Simulation summary

Calculations on BeTi<sub>2</sub>O<sub>3</sub> (space group P-62m, hexagonal) with r2SCAN+U yield a ρ of 4.29 g cm⁻³ and a decomposition energy (negative if stable) of 252 meV atom⁻¹.
Calculations on a two-dimensional crystal of BiSb<sub>3</sub>Se<sub>3</sub>Te<sub>3</sub> (space group Cm, monoclinic) (1L) with PBE+D3 yield a cleavage energy of 0.4 J m-2.
In experiments on SiC (R3m), the formation enthalpy is -65.6 kJ/mol, or -0.34 eV/atom (15R, 298 K). Calculations on 15R-SiC (space group R3m, rhombohedral) with PBE+D3(BJ) (remark: doubtful: it includes the strain energy of another functional's geometry) yield a heat of formation of -0.4 eV per atom.
Measurements on GdCo3B2 (P6/mmm) find a volume of 11.15 Å³/atom (diffraction). Calculations on GdCo<sub>3</sub>B<sub>2</sub> (space group P6/mmm, hexagonal) with a learned potential, at 300 K with vibrations, on a structure that the potential relaxed and DFT didn't yield a finite-temperature volume V at room temperature (MLIP, vibrations included) of 11.02 Å3/atom.
With r2SCAN+rVV10, we obtain for Na2Li4S3 (space group Amm2) a heat of formation of -1.4 eV per atom.
Calculations on a two-dimensional crystal of Ga<sub>2</sub>SeS (bilayer, 0° twist, S atop Ga) with LDA yield a calculated lowest direct bandgap of 1.582 eV.
Calculations on Sm3Rh (space group Pnma) with PBE yield a volume of 29 Å3/atom.
Calculations on CdVF<sub>4</sub> (space group P2<sub>1</sub>/c, monoclinic) with r2SCAN+U yield a ρ of 5.29 g cm⁻³ and a decomposition energy (negative if stable) of 26 meV atom⁻¹.
With r2SCAN, we obtain for Pb<sub>2</sub>LuSbO<sub>6</sub> (space group R3, rhombohedral) a ρ of 9.43 g cm⁻³, a decomposition energy (negative if stable) of 21 meV atom⁻¹ and a cohesive energy of 5.02 eV per atom.
With r2SCAN+U, we obtain for FeCr<sub>2</sub>O<sub>8</sub> (space group C2/m, monoclinic) a ρ of 3.22 g cm⁻³.
With r2SCAN+rVV10, we obtain for BaCeAs<sub>2</sub> (space group P6<sub>3</sub>/mmc, hexagonal) a calculated VBM–CBM gap of 0.8 eV.
With PBE, we obtain for ScGa<sub>3</sub>N<sub>4</sub> (space group Pm-3m, cubic) (remark: doubtful: it includes the strain energy of another functional's geometry) a formation energy referenced to the Fm-3m phases of ScN and GaN of 72.75 meV atom⁻¹.
With r2SCAN, we obtain for Cs<sub>2</sub>LiAsO<sub>4</sub> (space group I-4, tetragonal) a total magnetic moment per atom of 0.0 μ_B/atom.
With r2SCAN, we obtain for ZrFeAs (space group P-62m, hexagonal) a site magnetic moment (max.) of 2.32 μ_B, a μ_0M_s of 0.00 T, an absolute DOS spin polarization at E<sub>F</sub> of 0.0 % and an energy of the lowest non-ferromagnetic order relative to the ferromagnetic state of -108 meV per magnetic atom.
Calculations on ZrTe<sub>2</sub>Br<sub>5</sub> (space group C2/m, monoclinic) with r2SCAN+D4 yield a total magnetic moment per atom of 0.0 μ_B/atom.
Calculations on CrIr<sub>2</sub>Zn (space group P6<sub>3</sub>/mmc, hexagonal) with r2SCAN yield an incompressibility of 221 GPa.
Calculations on TlBS<sub>2</sub> (space group Cc, monoclinic) with PBE yield a heat of formation of -0.5 eV per atom.
With PBEsol, we obtain for PbS (space group F-43m) a highest zone-center phonon frequency of the computed cell of 177.9 cm-1 and an energy difference ΔE vs. the rock salt (B1) structure of 263.5 meV atom⁻¹.
With r2SCAN, from the optical spectrum, we obtain for MoI<sub>2</sub>F<sub>6</sub> (space group Fmm2, orthorhombic) a plasma frequency ω<sub>p</sub> of the free electrons of 2.97 eV.
With r2SCAN+rVV10, we obtain for KNiBr3 (space group P63/mmc) a site magnetic moment (max.) of 1.52 μ_B, a μ_0M_s of 0.00 T and an energy of the lowest non-ferromagnetic order relative to the ferromagnetic state of -18 meV per magnetic atom.
With r2SCAN, we obtain for NbCd3 (space group Pm-3m) a calculated VBM–CBM gap of 0.0 eV.
In experiments on unstrained V3Sn (Pm-3n), the band gap is 0 eV (a metal, no gap). With PBEsol, we obtain for V<sub>3</sub>Sn (space group Pm-3n, cubic) (with the lattice vectors of V<sub>3</sub>Ge) a calculated VBM–CBM gap of 0.0 eV.
With r2SCAN, we obtain for PdIn (space group Pm-3m, cubic) a room-temperature resistivity of 11 micro-ohm cm.
With PBE, we obtain for AgI (space group F-43m, cubic) a m<sub>h</sub>* (harmonic average over directions) of 0.430 m_0.
Experimentally, Ag2S (α, monoclinic, P21/c) has a density of 7.3 g/cm³. With r2SCAN+D4, we obtain for Ag<sub>2</sub>S (space group Cmcm, orthorhombic) a ρ of 7.01 g cm⁻³ and a decomposition energy (negative if stable) of -46 meV atom⁻¹.
With r2SCAN, we obtain for L21 Ru<sub>2</sub>MnSb a ρ of 10.51 g cm⁻³, a decomposition energy (negative if stable) of -72 meV atom⁻¹, a cohesive energy of 4.83 eV per atom and a density of states at the Fermi level of 0.41 per eV per atom.
With revPBE, we obtain for γ-TiAl (space group P4/mmm) (+1.5% biaxial strain in the (001) plane) (remark: without LO-TO splitting) a highest-frequency Γ mode without LO–TO splitting of 301 cm-1.
With r2SCAN with independent particles and HSE06's gap, where absorption reaches 1 per μm, we obtain for Sb<sub>4</sub>O<sub>5</sub> (space group I-4m2, tetragonal) (remark: by direct transitions alone, 0.19 eV above the indirect gap) an absorption onset (α = 1 μm⁻¹) of 3.15 eV.
Calculations on Mg<sub>4</sub>Ag<sub>3</sub>PdSb<sub>4</sub> (space group P-43m, cubic) with PBEsol yield an incompressibility of 72 GPa.
With PBE, we obtain for LiMgIr<sub>2</sub> (space group Fm-3m, cubic) a spin polarization of the current (negative for minority spin) of 0.0 %.
With r2SCAN+rVV10, we obtain for KF<sub>2</sub> (space group C2/m, monoclinic) a low-frequency dielectric constant of 7.
Calculations on LiAsTe2 (space group R-3m) with HSE06+D3 yield a clamped-ion dielectric permittivity ε(∞) of 21.20, a lowest zone-center optical phonon frequency of -32 cm-1 and a maximum zone-center phonon frequency with LO-TO splitting of 326 cm-1.